{"formula": "BT4", "sg": "Pmmn", "case": "(001) surface plane, terminated by 2 O over O", "xc": "r²SCAN", "outer atoms move out from slab middle (O) [Å]": -0.05}
{"formula": "Zr3NiAl2C", "sg": "Fd-3m", "xc": "r²SCAN", "shear modulus [GPa]": 107, "Young's modulus [GPa]": 261, "Poisson ratio": 0.22, "density [g/cm³]": 5.95, "hydrostatic bulk modulus [GPa]": 155, "universal anisotropy index": 0.00}
{"formula": "Ce6Os2Pb", "sg": "C2/m", "xc": "r²SCAN", "field gradient Vzz (Pb) [×10²¹ V/m²]": -11.6}
{"formula": "MgPtSn2", "sg": "P21/m", "xc": "r²SCAN", "states at Fermi level with spin-orbit coupling [per eV per atom]": 0.30}
{"formula": "Sc2TeSe2", "sg": "Immm", "case": "F(Te) center", "xc": "r2SCAN+rVV10 with HSE06 band edges", "transition level above valence band (+1/0) [eV]": 1.32, "transition level below conduction band (+1/0) [eV]": 0.02}
{"formula": "FeB-type titanium monoboride", "xc": "GGA-PBEsol", "volume [Å³ per atom]": 10.4, "experiment": "volume 10.67 Å³/atom (diffraction)"}
{"formula": "rock-salt argentous fluoride", "xc": "HSE06 + spin-orbit coupling", "undoped carriers of each sign (900 K) [per cm³]": 1e+17}
{"formula": "Ta4VRu5", "sg": "P4/mmm", "xc": "r²SCAN", "states at the Fermi level per eV per atom of its element (Ta 5d)": 0.91, "states at the Fermi level per eV per atom of its element (V 3d)": 1.04, "states at the Fermi level per eV per atom of its element (Ru 4d)": 0.66}